DFT results

Compound, Space group, Theory, Remark, Result, lab value
Sc6SnAs2Se3, C2/m, r²SCAN, -, interband contribution to ε2 at 0.5 eV 12; interband contribution to ε2 at 0.75 eV 7.6; interband contribution to ε2 at 1 eV 7.8; interband contribution to ε2 at 1.25 eV 8.3; interband contribution to ε2 at 1.5 eV 9.5; interband contribution to ε2 at 2 eV 10, -
VAgSb, P4/nmm, r²SCAN, -, optical reflectivity R at 450 nm 50 %; optical reflectivity R at 550 nm 50 %; optical reflectivity R at 633 nm 48 %; optical reflectivity R at 650 nm 49 %, -
BiOCl/SnSe2 van der Waals heterostructure, -, r2SCAN+rVV10 with HSE06 band edges, this method failed a lab check: barrier for holes, VBO (SnSe2 relative to BiOCl) 1.68 eV, -
MoFe14Ge, Cmmm, r²SCAN, -, ħω_p 3.26 eV; Fermi velocity vF (rms) 2.80 ×10⁵ m/s; interconnect figure of merit ρλ 15.0 ×10⁻¹⁶ Ω m²; lowest Drude plasma frequency 2.47 eV; largest principal plasma frequency 3.63 eV; product of bulk resistivity and mean free path (ρ0λ) along the optimal axis 11.9 ×10⁻¹⁶ Ω m², -
inverse perovskite lithium strontium hydride, -, r²SCAN, -, volume 10.9 Å3/atom, -
strontium dioxide, P63/mmc, r²SCAN, -, volume 16.6 Å3/atom, SrO2 (I4/mmm): volume = 13.76 Å³/atom (diffraction)
KLi4NbO5, P-1, r2SCAN shifted to the HSE06 gap, -, refractive index in the long-wavelength limit 1.83; high-frequency relative permittivity 3.35; refractive index at 589 nm 1.86; birefringence Δn at long wavelengths 0.043; Δn(589 nm) 0.050; Abbe number (νd) 37, -
MoSi2N4/HfNCl van der Waals heterostructure, -, r2SCAN+rVV10, -, binding energy per unit area 17.48 meV/Å^2; separation between the two sheets 3.251 Å; interface dipole 0.057 eV, -